At the PBEsol level, SrZn2Sb2 (P-3m1) (+1.5% biaxial strain in the (0001) plane) shows an atomic volume of 26.9 Å³/atom. In experiments on unstrained SrZn2Sb2 (P-3m1), the volume is 27.06 Å³/atom (diffraction).
At the PET-OMAD-S (machine-learned potential) level, ordered Cd0.5Mg0.5Se (R3m) shows an atomic volume of 27.2 Å³/atom.
At the r²SCAN+rVV10 level, Cs2HgP4O12 (I-4) shows an atomic volume of 15.8 Å³/atom.
At the r²SCAN+D4 level, Li4AlH3O2 (R-3m) shows an atomic volume of 8.0 Å³/atom.
According to r²SCAN+rVV10, PdTeBr (P2_1/m) has an atomic volume of 24.4 Å³/atom.
At the r²SCAN+rVV10 level, AcOCl (P4/nmm) shows an atomic volume of 21.2 Å³/atom. As measured, it has a volume of 21.31 Å³/atom (diffraction).
According to r2SCAN, Fe17Al12Si11 (P4/mmm) has an atomic volume of 11.1 Å³/atom.
According to r²SCAN+rVV10, chalcopyrite MgSiP2 (I-42d) has an atomic volume of 20.7 Å³/atom. Experimentally, it has a volume of 20.65 Å³/atom (diffraction).